Within r2SCAN+rVV10, Os2OCl8 in P-1 is found to have a maximum local moment m_max of 0.84 μ_B, a saturation magnetisation μ_0M_s of 0.00 T and an energy of the lowest non-ferromagnetic order relative to the ferromagnetic state of -142.2 meV per magnetic atom. Ti3SnH2 in #131 was studied in r2SCAN (remark: the magnetic order is undecided), where its maximum local moment m_max equals 0.22 μ_B, its saturation magnetisation μ_0M_s equals 0.20 T, its magnitude of the spin polarisation P at the Fermi energy equals 21 % and its energy of the lowest non-ferromagnetic order relative to the ferromagnetic state equals 4 meV per magnetic atom. Mn2C in #60 was studied in r2SCAN, where its maximum local moment m_max equals 2.56 μ_B, its saturation magnetisation μ_0M_s equals 1.98 T, its magnitude of the spin polarisation P at the Fermi energy equals 27 % and its energy of the lowest non-ferromagnetic order relative to the ferromagnetic state equals 10 meV per magnetic atom. Within r2SCAN, K2FeP2 in #72 is found to have a maximum local moment m_max of 2.43 μ_B, a saturation magnetisation μ_0M_s of 0.00 T, a magnitude of the spin polarisation P at the Fermi energy of 0.0 % and an energy of the lowest non-ferromagnetic order relative to the ferromagnetic state of -137 meV per magnetic atom. Li3Cu2TaO6 in #15 was studied in r2SCAN, where its maximum local moment m_max equals 0.57 μ_B, its saturation magnetisation μ_0M_s equals 0.00 T and its energy of the lowest non-ferromagnetic order relative to the ferromagnetic state equals -107 meV per magnetic atom. Within r2SCAN, Ni2FeSe4 in #121 (remark: the magnetic order is undecided) is found to have a maximum local moment m_max of 2.74 μ_B, a saturation magnetisation μ_0M_s of 0.00 T, a magnitude of the spin polarisation P at the Fermi energy of 0.0 % and an energy of the lowest non-ferromagnetic order relative to the ferromagnetic state of -3 meV per magnetic atom. Within r2SCAN, Mn2Be in #140 is found to have a maximum local moment m_max of 3.24 μ_B, a saturation magnetisation μ_0M_s of 0.00 T, a magnitude of the spin polarisation P at the Fermi energy of 0.0 % and an energy of the lowest non-ferromagnetic order relative to the ferromagnetic state of -201.3 meV per magnetic atom. Within r2SCAN, Ba3Ca3InBi2 in #189 is found to have a maximum local moment m_max of 0.07 μ_B, a saturation magnetisation μ_0M_s of 0.03 T, a magnitude of the spin polarisation P at the Fermi energy of 93 % and an energy of the lowest non-ferromagnetic order relative to the ferromagnetic state of 18 meV per magnetic atom. Within PBE+U, rocksalt manganese(II) oxide in #225 is found to have a maximum local moment m_max of 4.27 μ_B, a saturation magnetisation μ_0M_s of 0.00 T and an energy of the lowest non-ferromagnetic order relative to the ferromagnetic state of -64 meV per magnetic atom. In experiments on MnO (Fm-3m), the ordered moment is 4.7 μB (rock-salt, for Mn). Within r2SCAN+rVV10, Li3RuO4 in P2/c is found to have a maximum local moment m_max of 1.44 μ_B, a saturation magnetisation μ_0M_s of 0.00 T and an energy of the lowest non-ferromagnetic order relative to the ferromagnetic state of -26 meV per magnetic atom. Within r2SCAN, K4FeTe3O12 in #166 is found to have a maximum local moment m_max of 3.82 μ_B, a saturation magnetisation μ_0M_s of 0.00 T and an energy of the lowest non-ferromagnetic order relative to the ferromagnetic state of -68 meV per magnetic atom. Mg5NiMnO8 in #71 was studied in PBE, where its maximum local moment m_max equals 2.56 μ_B, its saturation magnetisation μ_0M_s equals 0.39 T, its magnitude of the spin polarisation P at the Fermi energy equals 7 % and its energy of the lowest non-ferromagnetic order relative to the ferromagnetic state equals 31 meV per magnetic atom. GdZn2 in #74 was studied in r2SCAN+rVV10, where its maximum local moment m_max equals 7.24 μ_B, its saturation magnetisation μ_0M_s equals 1.52 T, its magnitude of the spin polarisation P at the Fermi energy equals 8 % and its energy of the lowest non-ferromagnetic order relative to the ferromagnetic state equals 14 meV per magnetic atom. FeO(OH) in Pmn21 was studied in r2SCAN+U, where its maximum local moment m_max equals 3.95 μ_B, its saturation magnetisation μ_0M_s equals 0.00 T and its energy of the lowest non-ferromagnetic order relative to the ferromagnetic state equals -175.9 meV per magnetic atom. Experiment gives FeO(OH) (Pnma) an ordered moment of 3.8 μB (powder, for Fe, quoted from Bocquet and Kennedy). Experiment gives FeO(OH) (goethite, Pnma) a saturation magnetisation of 0.0025 T (weak parasitic ferromagnetism, approximate). SrMnSb2 in #129 was studied in r2SCAN, where its maximum local moment m_max equals 4.16 μ_B, its saturation magnetisation μ_0M_s equals 0.00 T, its magnitude of the spin polarisation P at the Fermi energy equals 0.0 % and its energy of the lowest non-ferromagnetic order relative to the ferromagnetic state equals -316 meV per magnetic atom. Experimentally, SrMnSb2 (orthorhombic Pnma) has an ordered moment of 4 μB (single crystal, for Mn, 80 K, single-crystal neutron diffraction). NpOsPt in Cm was studied in PBE, where its maximum local moment m_max equals 3.69 μ_B, its saturation magnetisation μ_0M_s equals 0.74 T, its magnitude of the spin polarisation P at the Fermi energy equals 71 % and its energy of the lowest non-ferromagnetic order relative to the ferromagnetic state equals 29 meV per magnetic atom. Y3BCF in #164 was studied in r2SCAN (remark: the magnetic order is undecided), where its maximum local moment m_max equals 0.16 μ_B, its saturation magnetisation μ_0M_s equals 0.05 T, its magnitude of the spin polarisation P at the Fermi energy equals 9 % and its energy of the lowest non-ferromagnetic order relative to the ferromagnetic state equals 0.3 meV per magnetic atom. LaCo2Al3 in #191 was studied in r2SCAN, where its maximum local moment m_max equals 1.22 μ_B, its saturation magnetisation μ_0M_s equals 0.00 T, its magnitude of the spin polarisation P at the Fermi energy equals 0.0 % and its energy of the lowest non-ferromagnetic order relative to the ferromagnetic state equals -3.2 meV per magnetic atom. Within r2SCAN+U, Cs2MgMnF6 in P-6m2 is found to have a maximum local moment m_max of 4.28 μ_B, a saturation magnetisation μ_0M_s of 0.00 T and an energy of the lowest non-ferromagnetic order relative to the ferromagnetic state of -2 meV per magnetic atom. LiCu3Fe4O12 in #204 was studied in r2SCAN, where its maximum local moment m_max equals 2.89 μ_B, its saturation magnetisation μ_0M_s equals 0.78 T, its magnitude of the spin polarisation P at the Fermi energy equals 20 % and its energy of the lowest non-ferromagnetic order relative to the ferromagnetic state equals 91 meV per magnetic atom. Within r2SCAN, FeCoSi in #44 is found to have a maximum local moment m_max of 2.94 μ_B, a saturation magnetisation μ_0M_s of 1.09 T, a magnitude of the spin polarisation P at the Fermi energy of 83 % and an energy of the lowest non-ferromagnetic order relative to the ferromagnetic state of 63 meV per magnetic atom. Ac2Ti2As2O3 in #139 was studied in r2SCAN (remark: the magnetic order is undecided), where its maximum local moment m_max equals 0.46 μ_B, its saturation magnetisation μ_0M_s equals 0.10 T, its magnitude of the spin polarisation P at the Fermi energy equals 47 % and its energy of the lowest non-ferromagnetic order relative to the ferromagnetic state equals 0.1 meV per magnetic atom. Within r2SCAN+rVV10, RbMn4As3 in #123 is found to have a maximum local moment m_max of 3.94 μ_B, a saturation magnetisation μ_0M_s of 0.00 T and an energy of the lowest non-ferromagnetic order relative to the ferromagnetic state of -392 meV per magnetic atom. U2Ru3Ga in #166 was studied in r2SCAN, where its maximum local moment m_max equals 1.82 μ_B, its saturation magnetisation μ_0M_s equals 0.38 T, its magnitude of the spin polarisation P at the Fermi energy equals 53 % and its energy of the lowest non-ferromagnetic order relative to the ferromagnetic state equals 49 meV per magnetic atom.